{"compound": "Mg2I3Cl", "space_group": "C2/m, No. 12", "method": "r2SCAN+rVV10", "volume [Å³ per atom]": 33}
{"compound": "Mo2AlRh", "space_group": "P4/mmm, No. 123", "method": "DFT (LDA)", "volume [Å³ per atom]": 14}
{"compound": "Cs2CaYbAs2", "space_group": "P-4m2, No. 115", "method": "r2SCAN+rVV10", "volume [Å³ per atom]": 36}
{"compound": "Ni5AlP", "space_group": "P4/mmm", "method": "DFT-r2SCAN", "volume [Å³ per atom]": 11}
{"compound": "Mg5Ta4O15", "space_group": "P1, No. 1", "method": "DFT-r2SCAN", "volume [Å³ per atom]": 11}
{"compound": "Ce3In", "space_group": "Pm-3m", "method": "DFT-r2SCAN", "volume [Å³ per atom]": 29}
{"compound": "PuGe3", "space_group": "Pm-3m, No. 221", "method": "DFT-r2SCAN", "volume [Å³ per atom]": 19}
{"compound": "Pb3ZnSe3Te", "space_group": "Pm, No. 6", "method": "DFT-r2SCAN", "volume [Å³ per atom]": 35}
{"compound": "Zn7Sb", "space_group": "P-6m2", "method": "DFT-r2SCAN", "volume [Å³ per atom]": 17}
{"compound": "MgYLa2O", "space_group": "P4/mmm, No. 123", "method": "MS-PBEl", "volume [Å³ per atom]": 26}
{"compound": "InAl2N3", "space_group": "Cc, No. 9", "method": "PET-OMat-S (machine-learned potential)", "volume [Å³ per atom]": 12}
{"compound": "HfPdAl2", "space_group": "P4/mmm, No. 123", "method": "DFT-r2SCAN", "volume [Å³ per atom]": 16}
{"compound": "Li2Ba2ThSe5", "space_group": "C2/m, No. 12", "method": "r2SCAN+rVV10", "volume [Å³ per atom]": 28}
{"compound": "NbPt2", "space_group": "Immm", "system": "+1% uniaxial strain along [010]", "method": "optB86b-vdW", "volume [Å³ per atom]": 16, "observed": "unstrained NbPt2 (Immm): volume 15.60 Å³/atom (diffraction)"}
{"compound": "Tm2GaSi", "space_group": "P21/m, No. 11", "method": "DFT-r2SCAN", "volume [Å³ per atom]": 22}
{"compound": "Tb12P3Se10", "space_group": "R3, No. 146", "method": "DFT-r2SCAN", "volume [Å³ per atom]": 25}